Calculated properties

At the GW (G₀W₀@PBE) level, stishovite (SiO2) (P42/mnm) (at 5 GPa) shows a theoretical band gap of 8.24 eV. Measurements on SiO2 (P42/mnm) at ambient pressure find an optical gap of 8.75 eV (single crystal, 290 K, optical absorption threshold).

At the r2SCAN level, TaMn₆Ir₆ (Cmmm) shows a crystallographic density D_x of 14.93 g/cm³, a cohesive energy per atom of 5.88 eV/atom and a density of states at the Fermi energy of 0.476 per eV per atom.

At the PBEsol+DMFT at 600 K with a fixed double counting level, Mn6CoB6 (Cmmm) (double counting: fixed, kelvin: 600) shows a percentage of magnetic-ion-derived states at the poorer edge of the DMFT gap E_g, reported as 0 if E_g is zero or set by a wide band of 0.0 %.

According to optB88-vdW, VPtSe₄ (P2/m) (pressurized to 1 GPa) has a magnetization M of 0.20 Bohr magnetons per atom.

According to GLLB-SC, Rb₂HgO₂ (I4/mmm) (remark: doubtful) has a hole conductivity effective mass (directional harmonic mean) of 2.720 mₑ.

According to r²SCAN+rVV10, HfNTe (P4/nmm) has a magnetization M of 0.00 Bohr magnetons per atom.

According to GLLB-SC, Ga4P2AsSb (Pmm2) (-1% biaxial strain in the (100) plane) has a theoretical band gap of 0.84 eV.

At the r²SCAN+D4 level, the (010) surface of beta-Ag2Te (P21/c) (4.4 Å film) shows a conduction band minimum below the vacuum level of 3.85 eV.

According to HSE06, LiHgReO₄ (F4̄3m) has a theoretical band gap of 3.48 eV.

According to r2SCAN, Na₂SnSiS₄ (I4̄2m) has a crystallographic density D_x of 2.84 g/cm³, a decomposition energy (negative if stable) of 93 meV/atom and a cohesive energy per atom of 3.66 eV/atom.

At the r²SCAN+rVV10 level, RbPtSb (P2₁/c) shows a magnetization M of 0.00 Bohr magnetons per atom.

According to r2SCAN, SrNiSi₃ (I4mm) has a crystallographic density D_x of 4.50 g/cm³, a cohesive energy per atom of 4.54 eV/atom and a density of states at the Fermi energy of 0.31 per eV per atom.